DFT results

BEEF-vdW predicts that CuAu-type NiPt has a density of states within about 0.4 eV of the Fermi level of 1.444 states/eV per atom, a spin polarisation near the Fermi level of -39.30 % and a largest spin moment on one atom of 0.717 μB. Experimentally, Ni0.5Pt0.5 (alloy, Fm-3m) has an ordered moment of 0.28 μB (for Ni, magnetic diffuse neutron scattering). r2SCAN predicts that a neutral Cu vacancy in CaAuCu4 (F-43m) (24-atom cell) has a density of states within about 0.4 eV of the Fermi level of 0.357 states/eV per atom. TASK predicts that CdIrRhAl (F-43m) (remark: doubtful) has a density of states within about 0.4 eV of the Fermi level of 0.327 states/eV per atom. WC predicts that Co<sub>2</sub>HfV (P4/mmm) has a density of states within about 0.4 eV of the Fermi level of 1.027 states/eV per atom, a spin polarisation near the Fermi level of 58.26 % and a largest spin moment on one atom of 1.069 μB. HSE12s gives Pt<sub>3</sub>PdCoNiGe<sub>6</sub> (Pm) a density of states within about 0.4 eV of the Fermi level of 0.140 states/eV per atom. HSE06 gives Hf substituting for V in VRh3 (Pm-3m) (1 in 8) a density of states within about 0.4 eV of the Fermi level of 0.426 states/eV per atom. PBEsol predicts that Y6GeTe3Se2 (C2/m) has a density of states within about 0.4 eV of the Fermi level of 0.402 states/eV per atom, a shear modulus (Hill average) of 41.06 GPa, a Young's modulus (Hill average) of 103.6 GPa, a Poisson's ratio (Hill average) of 0.261, a longitudinal speed of sound in a polycrystal of 4.551 km/s and a transverse speed of sound in a polycrystal of 2.587 km/s. rVV10 gives Nb<sub>2</sub>S (P4/nmm) a density of states within about 0.4 eV of the Fermi level of 0.627 states/eV per atom. r2SCAN gives Co3Al (I4/mmm) a density of states within about 0.4 eV of the Fermi level of 0.766 states/eV per atom, a spin polarisation near the Fermi level of -61.31 % and a largest spin moment on one atom of 2.094 μB. r2SCAN+rVV10 predicts that PtIn<sub>2</sub> (I4/mcm) has a density of states within about 0.4 eV of the Fermi level of 0.381 states/eV per atom. r2SCAN predicts that LaFeAl<sub>4</sub> (Pmma) has a density of states within about 0.4 eV of the Fermi level of 0.563 states/eV per atom. PBEsol predicts that ordered FeCo<sub>2</sub>Si<sub>0.75</sub>Ge<sub>0.25</sub> (Pm-3m) has a density of states within about 0.4 eV of the Fermi level of 1.147 states/eV per atom, a spin polarisation near the Fermi level of -69.25 %, a largest spin moment on one atom of 2.678 μB, a magnetocrystalline anisotropy (positive for an easy axis) of 0.000 meV/atom, a magnetocrystalline anisotropy per volume (positive for an easy axis) of 0.000 MJ/m³ and an orbital moment of the most magnetic element of 0.069 μB. WC predicts that Nb<sub>3</sub>WTi<sub>2</sub>C<sub>6</sub> (P-3m1) has a density of states within about 0.4 eV of the Fermi level of 0.358 states/eV per atom. MS2 gives TiNbSi<sub>4</sub> (C2/m) (+1.5% biaxial strain in the (001) plane) a density of states within about 0.4 eV of the Fermi level of 0.409 states/eV per atom. r2SCAN+SOC gives a neutral Sn-on-Sb antisite in Au2Cu2SnSb (I4mm) (30-atom cell) a density of states within about 0.4 eV of the Fermi level of 0.315 states/eV per atom. PBEsol predicts that a neutral Sn interstitial in SrMg2Ag2Sn2 (R-3m) (28-atom cell) has a density of states within about 0.4 eV of the Fermi level of 0.274 states/eV per atom. PBEsol+SOC gives Ta<sub>3</sub>Nb<sub>2</sub>CrC<sub>6</sub> (P3m1) (-4.5% uniaxial strain along [1-100]) a density of states within about 0.4 eV of the Fermi level of 0.407 states/eV per atom, a largest spin moment on one atom of 1.538 μB and a largest orbital moment on one atom, in size of 0.003 μB. PBEsol predicts that a Ga substitutional on Ge in HfCoGe (P4/nmm) (1 in 8) has a density of states within about 0.4 eV of the Fermi level of 0.710 states/eV per atom. HSE06 predicts that a neutral Sn antisite on the Sb site (site 2 of 4) in Au<sub>4</sub>In<sub>3</sub>SnSb<sub>4</sub> (Cm) (36-atom cell) has a density of states within about 0.4 eV of the Fermi level of 0.326 states/eV per atom. r2SCAN gives a Se substitutional on Te in CsCl-type neptunium monotelluride (1 in 16) a density of states within about 0.4 eV of the Fermi level of 0.869 states/eV per atom, a spin polarisation near the Fermi level of 78.42 %, a net spin moment of the cell of 78.38 μB and a largest spin moment on one atom of 4.418 μB. PBEsol gives Ir<sub>2</sub>W<sub>2</sub>PO<sub>9</sub> (Cm) (far pair) a density of states within about 0.4 eV of the Fermi level of 0.343 states/eV per atom and an interaction energy of the pair (negative for attraction) of 0.797 eV. PBEsol gives Ca2MnPd9 (P4/mmm) a density of states within about 0.4 eV of the Fermi level of 0.824 states/eV per atom, a spin polarisation near the Fermi level of -0.24 % and a largest spin moment on one atom of 3.865 μB. PBEsol predicts that a Pb substitutional on Al (next to 6 Al, 2 Nb and 4 Ti) in Ti<sub>4</sub>NbAl<sub>5</sub> (Cm) (1 in 15) has a density of states within about 0.4 eV of the Fermi level of 0.753 states/eV per atom.